Calculated properties

## trirutile magnesium antimonate
r2SCAN results
dν/dP of the highest-wavenumber mode: 6.2 cm-1/GPa
Grüneisen constant of the highest-frequency vibration: 1.44
min. Grüneisen γ (modes ≥ 50 cm-1): -4.4
bulk modulus of elasticity: 185 GPa

## iron aluminate [I4₁/amd, #141]
r2SCAN+U results
dν/dP of the highest-wavenumber mode: 4.5 cm-1/GPa
Grüneisen constant of the highest-frequency vibration: 1.18
min. Grüneisen γ (modes ≥ 50 cm-1): 0.03
bulk modulus of elasticity: 206 GPa
measured: FeAl2O4 (hercynite spinel): bulk modulus 210.3 GPa (adiabatic)

## TiW₃ [Fm3̄m, #225]
r2SCAN results
dν/dP of the highest-wavenumber mode: 1.7 cm-1/GPa
Grüneisen constant of the highest-frequency vibration: 1.53
min. Grüneisen γ (modes ≥ 50 cm-1): 1.53
bulk modulus of elasticity: 262 GPa

## Ca2B2O5 [P212121]
r2SCAN results
dν/dP of the highest-wavenumber mode: 6.9 cm-1/GPa
Grüneisen constant of the highest-frequency vibration: 0.42
min. Grüneisen γ (modes ≥ 50 cm-1): -0.9
bulk modulus of elasticity: 90 GPa

## SrBPO5 [P3121]
r2SCAN results
dν/dP of the highest-wavenumber mode: 5.0 cm-1/GPa
Grüneisen constant of the highest-frequency vibration: 0.40
min. Grüneisen γ (modes ≥ 50 cm-1): -0.5
bulk modulus of elasticity: 98 GPa

## Sr2CoMoO6 [C2/m]
r2SCAN+U results
dν/dP of the highest-wavenumber mode: 5.2 cm-1/GPa
Grüneisen constant of the highest-frequency vibration: 0.96
min. Grüneisen γ (modes ≥ 50 cm-1): 0.32
bulk modulus of elasticity: 148 GPa

## Zr₂Cd [I4/mmm, #139]
r2SCAN results
dν/dP of the highest-wavenumber mode: 2.6 cm-1/GPa
Grüneisen constant of the highest-frequency vibration: 1.30
min. Grüneisen γ (modes ≥ 50 cm-1): 0.3
bulk modulus of elasticity: 85 GPa

## 2H-silver
r2SCAN results
dν/dP of the highest-wavenumber mode: 4.4 cm-1/GPa
Grüneisen constant of the highest-frequency vibration: 2.80
min. Grüneisen γ (modes ≥ 50 cm-1): 2.2
bulk modulus of elasticity: 103 GPa
measured: Ag (Fm-3m): bulk modulus 101.2 GPa (single crystal, from literature single-crystal elastic constants)

## lakargiite (calcium zirconate)
r2SCAN results
dν/dP of the highest-wavenumber mode: 4.7 cm-1/GPa
Grüneisen constant of the highest-frequency vibration: 1.00
min. Grüneisen γ (modes ≥ 50 cm-1): 0.3
bulk modulus of elasticity: 163 GPa
measured: bulk modulus 154 GPa

## SrVO₂(PO₄) [P2₁/c, #14]
r2SCAN results
dν/dP of the highest-wavenumber mode: 7.1 cm-1/GPa
Grüneisen constant of the highest-frequency vibration: 0.49
min. Grüneisen γ (modes ≥ 50 cm-1): -2.2
bulk modulus of elasticity: 79 GPa

## wurtz-stannite Cu₂HgSiS₄
r2SCAN results
dν/dP of the highest-wavenumber mode: 7.3 cm-1/GPa
Grüneisen constant of the highest-frequency vibration: 1.12
min. Grüneisen γ (modes ≥ 50 cm-1): -0.9
bulk modulus of elasticity: 79 GPa

## Mg₄V₂O₉ [P3̄c1, #165]
r2SCAN results
dν/dP of the highest-wavenumber mode: 4.0 cm-1/GPa
Grüneisen constant of the highest-frequency vibration: 0.83
min. Grüneisen γ (modes ≥ 50 cm-1): 0.71
bulk modulus of elasticity: 169 GPa

## K₂Li₁₄Zr₃O₁₄ [Immm, #71]
r2SCAN results
dν/dP of the highest-wavenumber mode: 10.5 cm-1/GPa
Grüneisen constant of the highest-frequency vibration: 1.24
min. Grüneisen γ (modes ≥ 50 cm-1): -0.8
bulk modulus of elasticity: 88 GPa

## Ba₅CrN₅ [C2/m, #12]
r2SCAN+rVV10 results
dν/dP of the highest-wavenumber mode: 8.9 cm-1/GPa
Grüneisen constant of the highest-frequency vibration: 0.38
min. Grüneisen γ (modes ≥ 50 cm-1): -0.09
bulk modulus of elasticity: 36 GPa

## tritin tetroxide [P2₁/c, #14]
r2SCAN+rVV10 results
dν/dP of the highest-wavenumber mode: 9.3 cm-1/GPa
Grüneisen constant of the highest-frequency vibration: 0.44
min. Grüneisen γ (modes ≥ 50 cm-1): -1.4
bulk modulus of elasticity: 34 GPa